Computed values

crystal, symmetry, expt., functional, result
YAu4Zn2Al, R-3m, -, r2SCAN meta-GGA, shear modulus 32.1 GPa; Young's modulus 87.7 GPa; Poisson ratio 0.37; density 11.9 g/cm³; hydrostatic bulk modulus 104 GPa; universal anisotropy index 1.1
orthorhombic calcium titanium nitride Ca7TiN6, "Ibam, orthorhombic", -, r2SCAN meta-GGA, shear modulus 49 GPa; Young's modulus 125 GPa
MgZn3Ga, P21/m, -, r2SCAN meta-GGA, shear modulus 18.3 GPa; Young's modulus 48.5 GPa; Poisson ratio 0.32; density 5.75 g/cm³; hydrostatic bulk modulus 30.7 GPa
orthorhombic Sr6In5Ga intermetallic, "Cmmm, orthorhombic", -, r2SCAN meta-GGA, shear modulus 19.8 GPa; Young's modulus 49.1 GPa; Poisson ratio 0.24; density 4.95 g/cm³; hydrostatic bulk modulus 31.2 GPa; universal anisotropy index 1.8
cubic ZrRuRhIn intermetallic, "F-43m, cubic", -, r2SCAN meta-GGA, shear modulus 95.0 GPa; Young's modulus 244 GPa; Poisson ratio 0.29; density 10.2 g/cm³; hydrostatic bulk modulus 191 GPa; universal anisotropy index 0.02
In3Ta3O6(BO3)2, P-62m, -, r2SCAN meta-GGA, shear modulus 67.9 GPa; Young's modulus 180 GPa; Poisson ratio 0.33; density 6.84 g/cm³; hydrostatic bulk modulus 173 GPa; universal anisotropy index 1.5
tetragonal Sc2Ir4GaAl intermetallic, "P4/mmm, tetragonal", -, r2SCAN meta-GGA, shear modulus 111 GPa; Young's modulus 285 GPa; Poisson ratio 0.28; density 13.3 g/cm³; hydrostatic bulk modulus 212 GPa; universal anisotropy index 0.03
rhombohedral scandium iridium germanide Sc2Ir3Ge, "R-3m, rhombohedral", -, r2SCAN meta-GGA, shear modulus 85.2 GPa; Young's modulus 224 GPa; Poisson ratio 0.32; density 12.5 g/cm³; hydrostatic bulk modulus 205 GPa; universal anisotropy index 0.82
tetragonal strontium copper gallium germanide Sr2Cu4GaGe3, "P-4m2, tetragonal", -, r2SCAN meta-GGA, shear modulus 42.8 GPa; Young's modulus 109 GPa; Poisson ratio 0.27; density 6.49 g/cm³; hydrostatic bulk modulus 78.9 GPa; universal anisotropy index 0.40
orthorhombic BaGa2Al4 intermetallic, "Cmmm, orthorhombic", -, r2SCAN meta-GGA, shear modulus 37.2 GPa; Young's modulus 90.0 GPa; Poisson ratio 0.21; density 4.34 g/cm³; hydrostatic bulk modulus 51.5 GPa; universal anisotropy index 0.58
monoclinic Co2Ni intermetallic, "C2/m, monoclinic", -, r2SCAN meta-GGA, shear modulus 93.0 GPa; Young's modulus 245 GPa; Poisson ratio 0.32; density 9.22 g/cm³; hydrostatic bulk modulus 225 GPa; universal anisotropy index 0.35
orthorhombic magnesium manganese germanide MgMnGe, "Pnma, orthorhombic", -, r2SCAN meta-GGA, shear modulus 40 GPa; Young's modulus 101 GPa
LuPrO3 perovskite, -, -, r2SCAN meta-GGA, shear modulus 76 GPa; Young's modulus 196 GPa
tetragonal zinc cobalt iron oxide ZnCo3Fe8O16, "P-4m2, tetragonal", -, r²SCAN+U, shear modulus 73 GPa; Young's modulus 192 GPa
orthorhombic EuPdIn intermetallic, "Pnma, orthorhombic", -, r2SCAN meta-GGA, shear modulus 23.5 GPa; Young's modulus 63.1 GPa; Poisson ratio 0.34; density 8.73 g/cm³; hydrostatic bulk modulus 66.3 GPa; universal anisotropy index 0.74
cubic VPt3 intermetallic, "Pm-3m, cubic", -, r2SCAN meta-GGA, shear modulus 116 GPa; Young's modulus 302 GPa; Poisson ratio 0.30; density 17.8 g/cm³; hydrostatic bulk modulus 251 GPa; universal anisotropy index 0.27
C11H10Cl2CuIN2S2, P-1, -, r²SCAN+rVV10, shear modulus 4.5 GPa; Young's modulus 12.0 GPa; Poisson ratio 0.33; density 2.09 g/cm³; hydrostatic bulk modulus 11.2 GPa; universal anisotropy index 5.4
triclinic gadolinium manganese aluminum oxide Gd8MnAl7O24, "P-1, triclinic", -, r2SCAN meta-GGA, shear modulus 95 GPa; Young's modulus 246 GPa
La3MnN5, I4/mcm, -, r2SCAN meta-GGA, shear modulus 67.5 GPa; Young's modulus 174 GPa; Poisson ratio 0.29; density 6.81 g/cm³; hydrostatic bulk modulus 136 GPa; universal anisotropy index 0.27
CaLaCrVO6, Pc, -, r²SCAN+rVV10, shear modulus 99 GPa; Young's modulus 254 GPa
rhombohedral Sc4CoNi2Rh intermetallic, "R-3m, rhombohedral", -, r2SCAN meta-GGA, shear modulus 57.1 GPa; Young's modulus 146 GPa; Poisson ratio 0.28; density 5.96 g/cm³; hydrostatic bulk modulus 110 GPa; universal anisotropy index 0.02
orthorhombic Zn2SiO5, "Imm2, orthorhombic", -, r2SCAN meta-GGA, shear modulus 31.9 GPa; Young's modulus 86.5 GPa; Poisson ratio 0.36; density 3.65 g/cm³; hydrostatic bulk modulus 100 GPa; universal anisotropy index 0.67
sillenite-type Bi12SiO20, -, "shear modulus 33 GPa, Young's modulus 84 GPa, Poisson's ratio 0.28, density 9.21 g/cm³ (single crystal, 298 K), bulk modulus 63 GPa (powder, synchrotron X-ray diffraction under pressure)", r2SCAN meta-GGA, shear modulus 31.1 GPa; Young's modulus 80.2 GPa; Poisson ratio 0.29; density 9.08 g/cm³; hydrostatic bulk modulus 63.5 GPa; universal anisotropy index 0.78
triclinic C9H9CuNO2S, "P-1, triclinic", -, r²SCAN+rVV10, shear modulus 5.4 GPa; Young's modulus 14.3 GPa; Poisson ratio 0.33; density 1.94 g/cm³; hydrostatic bulk modulus 13.5 GPa; universal anisotropy index 3.4
tetragonal platinum thallium silicide Pt5TlSi, "P4/mmm, tetragonal", -, r2SCAN meta-GGA, shear modulus 60.5 GPa; Young's modulus 165 GPa; Poisson ratio 0.37; density 17.6 g/cm³; hydrostatic bulk modulus 206 GPa; universal anisotropy index 0.79
PdPtAuZn, P4mm, -, r2SCAN meta-GGA, shear modulus 45.2 GPa; Young's modulus 125 GPa; Poisson ratio 0.38; density 15.5 g/cm³; hydrostatic bulk modulus 181 GPa; universal anisotropy index 2.1
Y3MnO6, Cmc21, -, r²SCAN+U, shear modulus 68.6 GPa; Young's modulus 178 GPa; Poisson ratio 0.30; density 5.32 g/cm³; hydrostatic bulk modulus 149 GPa; universal anisotropy index 0.57
tetragonal CaLa9Y2 intermetallic, "P4/mmm, tetragonal", -, r2SCAN meta-GGA, shear modulus 19.4 GPa; Young's modulus 46.2 GPa; Poisson ratio 0.19; density 5.28 g/cm³; hydrostatic bulk modulus 25.2 GPa; universal anisotropy index 0.76
La3Ni3Al, Cmcm, -, r2SCAN meta-GGA, shear modulus 7.5 GPa; Young's modulus 21.6 GPa; Poisson ratio 0.44; density 6.84 g/cm³; hydrostatic bulk modulus 60.1 GPa; universal anisotropy index 6.2
tetragonal V2O5P, -, -, r2SCAN meta-GGA, shear modulus 95.9 GPa; Young's modulus 244 GPa
CaMnSnO4, Pmc21, -, r²SCAN+U, shear modulus 70 GPa; Young's modulus 181 GPa
orthorhombic titanium palladium carbide Ti6PdC4, "Cmcm, orthorhombic", -, r2SCAN meta-GGA, shear modulus 123 GPa; Young's modulus 308 GPa; Poisson ratio 0.25; density 5.57 g/cm³; hydrostatic bulk modulus 206 GPa; universal anisotropy index 0.10